| formula | symmetry | case | method | remark | V/N [Å^3/atom] | expt. |
|---|---|---|---|---|---|---|
| Pd2AuZn3 | P4/mmm | +0.5% biaxial strain parallel to (001) | r2SCAN | - | 15 | - |
| Gd8Sc8W7TeO48 | P1 | - | r2SCAN | - | 12 | - |
| S | R-3 | - | r2SCAN+D4 | - | 25 | S (Fddd): volume = 25.78 Å³/atom (diffraction) |
| Ba2SmInSe5 | Cmc21 | - | r2SCAN+rVV10 | - | 30 | volume = 29.67 Å³/atom (153 K, diffraction) |
| ThNI | P4/nmm | - | vdW-DF-cx | - | 25 | - |
| B14C | P1 | - | SCAN | - | 7 | - |
| Mn3Ge | Pm-3m | - | SevenNet-l3i5 (machine-learned potential) | - | 12 | - |
| Hf2ZrFe | Cmcm | - | r2SCAN | - | 20 | - |
| Hg2SnGeAs3P | P1 | - | BEEF-vdW | - | 28 | - |
| CoIr3Ge2 | P-6m2 | P = 8 GPa | PBEsol | - | 13 | - |
| rock-salt YSb | Fm-3m | - | MS2 | - | 29 | volume = 29.28 Å³/atom (diffraction) |
| Cr3TcB8 | Pm | - | PBEsol | - | 8 | - |
| MoHf2S6 | R-3 | - | vdW-DF-cx | doubtful | 20 | - |
| BaZn2Sn2 | P4/nmm | - | r2SCAN | - | 26 | volume = 24.92 Å³/atom (diffraction) |
| VMo2S4 | C2/m | - | PBEsol | - | 15 | volume = 16.03 Å³/atom (diffraction) |
| CaNiGe3 | I4mm | - | r2SCAN | - | 18 | - |